HSE06 gives MnInB2O6 [P-1, #2] a computed direct band gap of 3.25 eV.

HSE06 predicts that tungsten sulfide selenide [P-3m1, #164] has a computed direct band gap of 2.11 eV and a computed fundamental gap including spin–orbit effects of 1.33 eV. As measured, WSeS (P3m1) has an optical gap of 1.84 eV (film, 1 layer, photoluminescence band centre). As measured, WSeS (alloy, P63/mmc) has an optical gap of 1.77 eV (1 layer, micro-photoluminescence peak).

HSE06 gives UIrS4 [P2/m] a computed direct band gap of 1.93 eV.

r2SCAN+U gives Mn5(SO3)2(SO4)(OH)4·2H2O [P21/m, #11] a computed direct band gap of 3.73 eV.

HSE06 gives C13H13ClFNO6 [P21, #4] a computed direct band gap of 3.94 eV and a computed fundamental gap including spin–orbit effects of 3.94 eV.

HSE06 predicts that stannic selenide [Fd-3m, #227] has a computed direct band gap of 1.22 eV and a computed fundamental gap including spin–orbit effects of 1.01 eV. As measured, SnSe2 (CdI2 type, P-3m1) has a smallest direct gap of 1.97 eV (single crystal, 77 K, allowed direct transitions, optical absorption edge). As measured, SnSe2 (trigonal, P-3m1) has a band gap of 0.97 eV (indirect).

r2SCAN+rVV10 gives Cd4GeSe6 [Cc, #9] a computed direct band gap of 1.18 eV. Measurements on it find a band gap of 1.77 eV (single crystal, direct, photocurrent quantum yield spectra).

PBE0 gives scheelite SrWO4 [I41/a] a computed direct band gap of 6.95 eV.

HSE06 gives Al2ZnSiO6 [C2/c, #15] a computed direct band gap of 5.93 eV and a computed fundamental gap including spin–orbit effects of 5.69 eV.

HSE06 predicts that V6CoBa7O21Cl4 [Cmcm, #63] has a computed direct band gap of 3.94 eV.

HSE06 predicts that Tl2TiO5 [Pnma] has a computed direct band gap of 1.92 eV, a computed fundamental gap including spin–orbit effects of 1.91 eV, a theoretical density of 8.78 g/cm^3 and a signed distance to the hull of all other phases (positive above) of -1 meV per atom.

HSE06 gives HfBa2O4 [I4/mmm, #139] a computed direct band gap of 5.05 eV and a computed fundamental gap including spin–orbit effects of 4.85 eV.

r2SCAN+rVV10 gives ZrRh2S5 [C2/m, #12] a computed direct band gap of 0.58 eV.

HSE06 gives Ti3Sr2O8 [C2/m, #12] a computed direct band gap of 4.67 eV and a computed fundamental gap including spin–orbit effects of 4.49 eV.

HSE06 gives cubic SrTiO3 [Pm-3m] a computed direct band gap of 3.71 eV and a computed fundamental gap including spin–orbit effects of 3.32 eV. Experimentally, it has a smallest direct gap of 3.85 eV (spectroscopic ellipsometry at room temperature) and a band gap of 3.3 eV (perovskite).

r2SCAN+rVV10 gives Ca3Y3AgTe8 [R-3m] a computed direct band gap of 0.21 eV and a computed fundamental gap including spin–orbit effects of 0.07 eV.

r2SCAN predicts that Mo3Na2Te3O16 [C2, #5] has a computed direct band gap of 2.87 eV and a computed fundamental gap including spin–orbit effects of 2.77 eV. Experiment gives it a band gap of 2.95 eV.

HSE06 predicts that BaBiBS4 [C2/m] has a computed direct band gap of 2.92 eV, a computed fundamental gap including spin–orbit effects of 2.46 eV and a computed smallest direct gap including spin–orbit coupling (SOC) of 2.66 eV. When BaBiBS4 (C2/m) is measured, the band gap is 2.34 eV (experimental value quoted from Geng et al.).

HSE06 gives InAg2AsSe4 [P1, #1] a computed direct band gap of 0.99 eV and a computed fundamental gap including spin–orbit effects of 0.72 eV.

r2SCAN0 predicts that M-fergusonite samarium orthoniobate (remark: 4f levels left out) has a computed direct band gap of 6.55 eV. In the lab, it shows a band gap of 4.95 eV (monoclinic fergusonite, powder, UV-vis diffuse reflectance).

CAM-B3LYP predicts that InHg7S6Cl5 [P-1, #2] (at the r2SCAN+rVV10 geometry) has a computed direct band gap of 5.19 eV.

HSE06 gives NbCs2SBr5 [I4mm, #107] a computed direct band gap of 2.37 eV, a computed fundamental gap including spin–orbit effects of 2.20 eV and a computed smallest direct gap including spin–orbit coupling (SOC) of 2.26 eV.

HSE06 gives SnF3 [C2/c, #15] a computed direct band gap of 4.95 eV, a computed fundamental gap including spin–orbit effects of 4.94 eV and a computed smallest direct gap including spin–orbit coupling (SOC) of 4.94 eV.

r2SCANh predicts that fergusonite lanthanum orthoniobate has a computed direct band gap of 5.27 eV. In experiments on it, the band gap is 4.35 eV (monoclinic fergusonite, powder, UV-vis diffuse reflectance).